{"formula": "CaTi(BO₃)₂", "sg": "No. 148", "xc": "r2SCAN", "atomic volume [Å^3/atom]": 10}
{"formula": "Cs2CdSiSe4", "sg": "Pca21", "xc": "r2SCAN+rVV10", "atomic volume [Å^3/atom]": 32}
{"formula": "Mn₂Fe₃Al₄", "sg": "No. 139", "xc": "r2SCAN", "atomic volume [Å^3/atom]": 13}
{"formula": "MgTe", "sg": "R-3m", "case": "-2% uniaxial strain along [11-20]", "xc": "vdW-DF", "atomic volume [Å^3/atom]": 36, "measured": "unstrained MgTe (P63mc): volume = 33.00 Å³/atom (diffraction)"}